DFT results

Experiment gives Ti3InN (Pm-3m) a density of 6.15 g/cm³ (cubic, X-ray density).
Task: estimate the DFT-PBE result for inverse perovskite Ti3InN.
Answer: volumetric mass density 6.11 g/cm3, energy relative to the most stable decomposition products 9 meV per atom, cohesive energy 5.55 eV/atom and total density of states (TDOS) at E_F 0.98 per eV per atom

Q: What does PBE+D3(BJ) give for an ultrathin sheet of ordered Zr0.5Ti0.5Te2 (P2/m) (2-layer)?
A: The cleaving energy is 0.63 J/m^2.

Experimentally, LiH2PO4 (Pna21) has a density of 2.03 g/cm³.
Q: What does r2SCAN+D4 give for LiH2PO4 (P4_2cm)?
A: The volumetric mass density is 2.23 g/cm3 and the energy relative to the most stable decomposition products is 36 meV per atom.

Task: estimate the DFT (r2SCAN) result for MnAs8Te (Cmc2_1).
Answer: volumetric mass density 5.08 g/cm3 and cohesive energy 2.94 eV/atom

Q: What does DFT (r2SCAN) give for defect chalcopyrite HgIn2Te4?
A: The net magnetization is 0.00 μ_B/atom.

Task: estimate the DFT (r2SCAN) result for TiTa4As3P2 (P63/mmc).
Answer: net magnetization 0.00 μ_B/atom

Q: What does DFT (r2SCAN) give for KB2H7 (Pca2_1)?
A: The net magnetization is 0.00 μ_B/atom.

Q: What does hybrid DFT (HSE06) give for LiBiOI2 (P4/nmm)?
A: The theoretical band-gap energy is 1.72 eV.

Q: What does r2SCAN+rVV10 give for AcBO3 (R3m)?
A: The min. optical phonon freq. is 178 1/cm, the highest zone-centre vibrational frequency including the LO shift is 1375 1/cm, the total hyperbolic bandwidth is 204 1/cm and the lowest polar phonon frequency is 185 1/cm.

Task: estimate the DFT-PBEsol result for Heusler ScPd2Al.
Answer: incompressibility 146 GPa

Q: What does derived from G₀W₀@HSE06 give for ScAl3CO4 (R3m) (start: HSE06)?
A: The ΔE_g (G₀W₀ − HSE06) is 1.05 eV.

Q: What does r2SCAN+rVV10 give for Cs2IrCl6 (I4/mmm)?
A: The volumetric mass density is 4.30 g/cm3, the energy relative to the most stable decomposition products is -103 meV per atom and the cohesive energy is 3.45 eV/atom.

Task: estimate the DFT (r2SCAN) result for Mg2ZnN2 (R-3m).
Answer: volumetric mass density 3.44 g/cm3 and cohesive energy 3.55 eV/atom

Task: estimate the DFT-PBEsol result for ScAl2N3 (P3m1) ([0001] axis strained by +3%, remaining dimensions unchanged).
Answer: theoretical lowest direct band-gap energy E_dir 2.985 eV

As measured, HfN (Fm-3m) has a bulk modulus of 260 GPa.
Q: What does DFT-PBEsol give for B1 HfN?
A: The incompressibility is 292 GPa.

Q: What does r2SCAN+U give for Fe6O5Cl8 (C2/m)?
A: The net magnetization is 0.00 μ_B/atom.

Q: What does rev-vdW-DF2 give for an ultrathin sheet of PbHgTe2 (P3m1) (3-layer)?
A: The cleaving energy is 0.29 J/m^2.

Q: What does DFT (r2SCAN) give for NaCuSe (P4/nmm)?
A: The volumetric mass density is 4.90 g/cm3, the energy relative to the most stable decomposition products is 41 meV per atom and the cohesive energy is 3.22 eV/atom.

Experimentally, unstrained InP (sphalerite, F-43m) has a band gap of 1.35 eV (at Γ).
Q: What does GW (G₀W₀@PBE) give for zinc-blende InP (uniaxial strain ε = -1% along [111])?
A: The theoretical band-gap energy is 1.17 eV.

Q: What does DFT (r2SCAN) give for ScGaAl2O6 (R-3)?
A: The ΔE_f is -3.09 eV/atom.

Q: What does r2SCAN+rVV10 give for half-Heusler MgPdSb?
A: The volumetric mass density is 6.80 g/cm3, the energy relative to the most stable decomposition products is -48 meV per atom, the cohesive energy is 3.67 eV/atom and the total density of states (TDOS) at E_F is 0.40 per eV per atom.

Q: What does DFT (r2SCAN) give for Ce2Cr2Mn6Al9 (R-3m)?
A: The maximum on-site magnetic moment is 3.48 μ_B, the magnetic polarization J is 0.67 T and the magnitude of the spin polarization at the Fermi level is 57 %.

In the lab, MnBi (P63/mmc) shows an ordered moment of 3.5 μB (single crystal, for Mn, 300 K, single-crystal neutron diffraction) and a saturation magnetisation of 0.78 T (298 K).
Task: estimate the DFT-PBE result for MnBi (P6_3/mmc).
Answer: maximum on-site magnetic moment 3.59 μ_B, magnetic polarization J 0.88 T, magnitude of the spin polarization at the Fermi level 1 % and energy of the lowest non-ferromagnetic order relative to the ferromagnetic state 82 meV per magnetic atom

Task: estimate the r2SCAN+rVV10 result for PbSn (P4/mmm).
Answer: ΔE_f 0.10 eV/atom

Experimentally, unstrained MgF2 (P42/mnm) has an optical gap of 11.8 eV (single crystal).
Q: What does DFT-PBE give for rutile MgF2 (P4_2/mnm) ((001) in-plane biaxial strain of -0.8%)?
A: The theoretical lowest direct band-gap energy E_dir is 6.909 eV.

Q: What does hybrid DFT (HSE06) give for Bi2ONI (Cccm)?
A: The theoretical band-gap energy is 1.85 eV.

Measurements on AgInO2 (3-layer polytype, R-3m) find a smallest direct gap of 3.0 eV (powder, diffuse reflectance).
Task: estimate the DFT-PBEsol result for 2H delafossite AgInO2.
Answer: theoretical lowest direct band-gap energy E_dir 1.000 eV

Q: What does DFT-PBE give for L21 MgNi2Sb?
A: The volumetric mass density is 7.40 g/cm3, the energy relative to the most stable decomposition products is 78 meV per atom, the cohesive energy is 3.65 eV/atom and the total density of states (TDOS) at E_F is 0.45 per eV per atom.

Task: estimate the DFT (r2SCAN) result for Th2Al (I4/mcm).
Answer: ΔE_f -0.26 eV/atom

Q: What does r2SCAN+U fit to orders, mean field give for VTcF6 (R-3) (transition: Curie)?
A: The MFA Curie temperature from a fit to different magnetic orderings is 415 K.

Task: estimate the r2SCAN, from the optical spectrum result for BaPdIn2 (Cmcm).
Answer: conduction-electron plasma energy 3.88 eV

When Sr2Si (Pnma) is measured, a = 8.13, b = 5.16, c = 9.54 Å (diffraction, on the paper's own axes).
Task: estimate the DFT-PBEsol result for Sr2Si (Pnma).
Answer: lattice parameter along the a axis 7.962 Å, unit-cell parameter b 5.087 Å, unit-cell edge length c 9.475 Å, volumetric mass density 3.519 g/cm3 and avg. NN distance r_NN 3.163 Å